Calculated properties

compound  symmetry  system  functional  calculated bandgap energy [eV]  experiment
Co$_{3}$Ni$_{2}$Ag  No. 187  (11$\bar{2}$0) surface plane, 7.6-Å-thick slab  DFT (PBEsol)  0.00  -
SrAsH  No. 160  under biaxial strain of +1.5% in the (0001) plane  B1WC  1.48  -
ZrRu3C  Pm-3m  -  hybrid DFT (HSE06)  0.00  -
Ba$_{2}$Ni$_{3}$N$_{2}$  No. 41  -  DFT (r2SCAN)  0.00  -
TaWIr$_{10}$  No. 12  -  r2SCAN+rVV10  0.00  -
HfRhCu$_{4}$  No. 216  -  DFT (r2SCAN)  0.00  -
Sr$_{2}$Zn$_{3}$Sn$_{6}$  No. 63  -  HSEsol  0.00  -
Sr5Nb4O15  P-3c1  -  hybrid DFT (HSE06)  4.39  band gap = 4.04 eV (powder, diffuse reflectance onset)
β-barium fluorozirconate  -  -  DFT (r2SCAN)  7.19  -
Ca$_{10}$In$_{2}$O$_{13}$  No. 2  -  r2SCANh  4.72  -
Cs3Pd2Cl7  I4/mmm  -  hybrid DFT (HSE06)  1.95  -
BaLaCuS$_{3}$  No. 62  -  DFT (r2SCAN)  1.28  -